First-principles data

With r2SCAN shifted to the HSE06 gap, we obtain for BaTiSi<sub>2</sub>O<sub>7</sub> in C2 a static index of refraction (electronic only) of 1.89, an optical dielectric constant of 3.56, an optical constant n at 589 nm of 1.93, a birefringence Δn at long wavelengths of 0.038, a double refraction for 589 nm light of 0.043 and a constringence of 28. With r²SCAN, we obtain for Ca<sub>2</sub>Pd<sub>3</sub>CuSi<sub>4</sub> in P-4m2 a density of electronic states at ε<sub>F</sub> of 0.42 per eV per atom. With PBEsol+DMFT, we obtain for La<sub>4</sub>NiPt<sub>5</sub>Mn<sub>2</sub>Si<sub>8</sub> in Fmm2 a maximum long-time d-shell magnetic moment in the paramagnetic phase of 3.000 μ_B and a largest equal-time local magnetic moment of any d shell of 3.288 μ_B. With r²SCAN, we obtain for Ag<sub>3</sub>O in P-31m a vibrational free energy at 50 K of 28 meV per atom, a vibrational free energy at 100 K of 23 meV per atom, a vibrational free energy at 200 K of 0.0 meV per atom, a vibrational free energy at 298 K of -34 meV per atom, a vibrational free energy at 600 K of -181 meV per atom and a vibrational free energy at 1000 K of -435 meV per atom. Calculations on Cs₃RbK₂Cl₆ in C2/m, No. 12 with r2SCAN+rVV10 yield an energy above the convex hull of 30 meV per atom, a cohesive energy per atom of 3.36 eV/atom and a mass density of 2.95 g/cc. Calculations on Bi<sub>2</sub>OSe<sub>2</sub> in P4/nmm with r2SCAN+rVV10 (remark: without LO-TO splitting) yield a maximum zone-center phonon frequency (no LO-TO splitting) of 439 cm⁻¹. Calculations on BaCaAl<sub>4</sub>O<sub>8</sub> in Imm2 (T/K = 600) with r²SCAN yield a frequency at which the normalised accumulated lattice thermal conductivity reaches 50% of 79 cm⁻¹ and a frequency at which the normalised accumulated lattice thermal conductivity reaches 90% of 571 cm⁻¹. Calculations on Sn<sub>4</sub>BiSb in Pmmm with r2SCAN+rVV10 yield a Fermi-level density of states g(E<sub>F</sub>) in the presence of SOC of 0.52 per eV per atom. Calculations on Ag<sub>In</sub> in Zr<sub>2</sub>PdCu<sub>3</sub>In<sub>2</sub> in P-4m2 (1-in-8 replacement) with PBEsol yield an energy of substitution of 0.69 eV. Calculations on V<sub>4</sub>CH<sub>3</sub> in R-3m with r²SCAN yield a V/N of 8.0 A^3/atom. Calculations on ZrCuSiP in P4/nmm with r²SCAN yield a Zr-projected mean phonon frequency of 187 cm⁻¹, a Cu-projected mean phonon frequency of 153 cm⁻¹, a Si-projected mean phonon frequency of 293 cm⁻¹ and a P-projected mean phonon frequency of 294 cm⁻¹. Calculations on ilmenite nickel(II) titanate with HSEsol (remark: in its own antiferromagnetic order) yield a magnetic moment per atom of 0.00 μB/atom. Experiment gives it a saturation moment per atom of 0.446 μB (in a saturating field, 1.5 K, pulsed-field magnetisation). With r2SCAN shifted to the HSE06 gap, we obtain for CaSnO<sub>3</sub> (calcium tin oxide) in R-3c a n<sub>o</sub>(589 nm) of 1.96 and an index of refraction for c-polarized light (589 nm) of 1.92. Calculations on NiAs-type ScTe in P63/mmc (-1.5% uniaxial strain along [11-20]) with r²SCAN yield a wavenumber of the lowest-lying optical phonon at the Brillouin zone centre (negative if imaginary) of 119.3 cm⁻¹. Calculations on A15 W<sub>3</sub>Si with PBEsol + SOC yield a SC gap of 0.13 meV, a London length λ<sub>L</sub> of 42 nm, a coherence length of 740 nm, a renormalized Sommerfeld coefficient γ<sub>0</sub>(1 + λ<sub>ep</sub>) of 5.5 mJ/(K² mol of formula units), a total density of states at E<sub>F</sub> (spin up + spin down) of 0.40 per eV per atom and a Drude plasma frequency of 5.7 eV. Calculations on ZrMnSi2 in Immm with r²SCAN yield a L* value of 75, a CIELAB a* (+ red, − green) of 0.00, a colour coordinate b* of 2 and a chroma in the CIE L*a*b* colour space of 2.